Cs2TaBr6 (space group P-3m1), (0001) surface, 6.3 Å film; DFT (r2SCAN); vacuum work function: 3.42 eV
Ti2FeGe2 (space group P4/mbm, #127); DFT (r2SCAN); shear modulus G: 88.1 GPa; modulus of elasticity in tension: 219 GPa; Poisson's coefficient ν: 0.24; crystallographic density D_x: 6.56 g/cc; bulk modulus −V(∂P/∂V): 140 GPa; universal elastic anisotropy index: 0.54
Tl2PbS2 (space group P-3m1, #164); r²SCAN+rVV10; Tl 6s projected DOS at the Fermi level (states/eV per Tl atom): 0.002; Tl 6p projected DOS at the Fermi level (states/eV per Tl atom): 0.007; Pb 6s projected DOS at the Fermi level (states/eV per Pb atom): 0.002; Pb 6p projected DOS at the Fermi level (states/eV per Pb atom): 0.005; S 3p projected DOS at the Fermi level (states/eV per S atom): 0.005
amorphous As15Ge10Sb10Te65; a learned potential; dens.: 5.547 g/cc; atomic number density: 29.402 atoms/nm³; mean coordination number ⟨r⟩: 2.734
BaAgSb (space group P63/mmc), self-trapped electron; r²SCAN+rVV10 (remark: no self-trapped carrier was found); trapping energy E_trap: 0.00 eV
SrHf4(PO4)6 (space group R-3, #148); DFT (r2SCAN); square root of the per-axis mean-square displacement (MSD) of Sr at 0 K: 0.056 Å; square root of the per-axis mean-square displacement (MSD) of Hf at 0 K: 0.029 Å; square root of the per-axis mean-square displacement (MSD) of P at 0 K: 0.039 Å; square root of the per-axis mean-square displacement (MSD) of O at 0 K: 0.062 Å
D022 tantalum trialuminide; DFT (LDA); volume: 15.2 Å3/atom; vs experiment: volume 15.75 Å³/atom (293 K, diffraction)
Fm-3m YN(100) covered by R-3m Bi(01-12); r²SCAN+rVV10 (remark: this method failed a lab check: work of separation); work per unit area to separate the interface into two free surfaces: 0.64 J m-2